DFT results

Sc8IrZn2 in C2/m was studied in DFT (r2SCAN), where its calculated band gap including spin-orbit coupling equals 0.00 eV.

Within DFT (r2SCAN), Pa6C5H in C2/m, #12 is found to have a calculated band gap including spin-orbit coupling of 0.00 eV.

Ba2Ag2Au in Amm2, #38 was studied in DFT (r2SCAN), where its calculated band gap including spin-orbit coupling equals 0.00 eV.

Within hybrid DFT (HSE06), a random mixed crystal of Sb2S1.5Se1.5 in Pnma, #62 is found to have a calculated band gap including spin-orbit coupling of 1.56 eV, a calculated smallest direct band-gap energy Eg,dir of 1.76 eV and a calculated bowing constant of the band gap of 0.18 eV. When Sb2S1.5Se1.5 (alloy, Pnma) is measured, the band gap is 1.33 eV (nanostructure, optical absorption).

Within DFT (r2SCAN), SnV2O6 in P-31m, #162 is found to have a calculated band gap including spin-orbit coupling of 0.00 eV.

Within hybrid DFT (HSE06), HgP2 in C2/m is found to have a calculated band gap including spin-orbit coupling of 0.00 eV.

Within hybrid DFT (HSE06), Sc6SbAs5 in C2/m is found to have a calculated band gap including spin-orbit coupling of 0.00 eV.

A random mixed crystal of TixZr1−xS3 (x = 0.633) in P2_1/m, #11 was studied in hybrid DFT (HSE06), where its calculated band gap including spin-orbit coupling equals 1.39 eV, its calculated smallest direct band-gap energy Eg,dir equals 1.41 eV and its calculated bowing constant of the band gap equals 0.15 eV.

Within DFT (r2SCAN), Mg2Pd8Sb in Immm, #71 is found to have a calculated band gap including spin-orbit coupling of 0.00 eV.

Within hybrid DFT (HSE06), Zn35Pd2O39 in P3, #143 is found to have a calculated band gap including spin-orbit coupling of 2.16 eV, a ρ_calc of 5.81 g/cm^3 and a decomposition energy ΔEd (compound minus competing phases) of 52 meV/atom.

Within r2SCAN+rVV10, La5SbS4 in I4/mmm, #139 is found to have a calculated band gap including spin-orbit coupling of 0.00 eV.

LaScAu4Al2 in R-3m, #166 was studied in DFT (r2SCAN), where its calculated band gap including spin-orbit coupling equals 0.00 eV.

Mg2PtGaO6 in R3, #146 was studied in DFT (r2SCAN), where its calculated band gap including spin-orbit coupling equals 0.00 eV.

GaSn2Sb in I-42d, #122 was studied in hybrid DFT (HSE06), where its calculated band gap including spin-orbit coupling equals 0.00 eV.

HfTa6Mo2 in C2/m, #12 was studied in DFT (r2SCAN), where its calculated band gap including spin-orbit coupling equals 0.00 eV.

Within DFT (r2SCAN), Mg2Ir5CuB2 in P4/mbm, #127 is found to have a calculated band gap including spin-orbit coupling of 0.00 eV.

Within DFT (r2SCAN), Sc4SnGeC2 in P-6m2 is found to have a calculated band gap including spin-orbit coupling of 0.00 eV.

Y2Ga2Te in R-3m, #166 was studied in DFT (r2SCAN), where its calculated band gap including spin-orbit coupling equals 0.00 eV.

Pd8AgSb2 in Immm was studied in DFT (r2SCAN), where its calculated band gap including spin-orbit coupling equals 0.00 eV.

Within DFT (r2SCAN), Ta5Ru6In in P2/m, #10 is found to have a calculated band gap including spin-orbit coupling of 0.00 eV.

Within DFT (r2SCAN), La3Pt2Zn9 in Immm, #71 is found to have a calculated band gap including spin-orbit coupling of 0.00 eV.

Within hybrid DFT (HSE06), BaSrSb2 in Cm is found to have a calculated band gap including spin-orbit coupling of 0.00 eV.

Within DFT (r2SCAN), MnFeCoSb in F-43m is found to have a calculated band gap including spin-orbit coupling of 0.00 eV.

Within DFT (r2SCAN), WMo3 in C2/m, #12 is found to have a calculated band gap including spin-orbit coupling of 0.00 eV.